{"compound": "chalcopyrite silver gallium disulfide", "space_group": "#122", "system": "under biaxial strain of -4.5% in the (001) plane", "expt.": "unstrained AgGaS2 (I-42d): volume 21.15 Å³/atom (diffraction)", "method": "MS0", "volume [Å³ per atom]": 21}
{"compound": "tetragonal BeZnTe2", "space_group": "#122", "method": "DFT-r2SCAN", "volume [Å³ per atom]": 25}
{"compound": "Zr4InAl", "space_group": "P-6m2", "method": "LAK", "volume [Å³ per atom]": 22}
{"compound": "rhombohedral Mg4RhAu2Ag", "space_group": "#166", "method": "DFT-r2SCAN", "volume [Å³ per atom]": 17}